DFT results

HSE06+D3 gives Tl3AsSe3 (R3m) an elastic constant C33 of 40.0 GPa, an elastic constant C44 of 10.1 GPa and an elastic constant C66 of 11.8 GPa. When it is measured, the C33 is 37.2 GPa (acoustic velocity) and the C44 is 8.15 GPa (acoustic velocity).
r²SCAN predicts that orthorhombic La5Co2In intermetallic (#71) has a states at the Fermi level per eV per atom of its element (La 5d) of 0.93, a states at the Fermi level per eV per atom of its element (La 4f) of 0.11, a states at the Fermi level per eV per atom of its element (Co 3d) of 0.42, a states at the Fermi level per eV per atom of its element (In 5s) of 0.027 and a states at the Fermi level per eV per atom of its element (In 5p) of 1.01.
r²SCAN gives the (01-12) surface of Ba6Os2ON6 (R-3) (ending in 2 Ba over O and, on the other side, ending in 2 N over Ba2Os2N2) a mean surface energy of 0.69 J/m² and a mean tensile surface stress averaged over directions of 0.0 N/m.
r²SCAN predicts that rhombohedral NaCa2C6S2 (#160) has a density of 2.20 g/cm³, an energy above competing phases of 76 meV/atom, a cohesive energy of 5.99 eV/atom and a states at Fermi level of 0.15 per eV per atom.
r²SCAN with HSE06's shift gives Si67H33 glass (at.%, density 2.182 g/cm³) (remark: a learned potential made the glass; this method failed a lab check: refractive index) a refractive index at 633 nm of 3.709.
r²SCAN+U predicts that monoclinic zinc manganese plutonium oxide (Zn2MnPuO6) (#15) has an energy of formation of -2.17 eV per atom.
r²SCAN gives Cu3B7O13I (F-43c) an electron density of states mass of 23 m_e, an effective density of conduction states at 300 K of 2.8e+21 per cm³, a distance to the next conduction band of its spin of 0.00 eV, a hole mass of 1.5 m_e, a hole density of states mass of 5.1 m_e and an effective density of valence states at 300 K of 2.9e+20 per cm³.
r²SCAN gives tetragonal LaRhPdSn2 intermetallic (#129) an absorption of a small sphere in water (400 to 700 nm) of 21 μm²/μm³ and an absorption of a small sphere in water (700 to 1350 nm) of 6.7 μm²/μm³.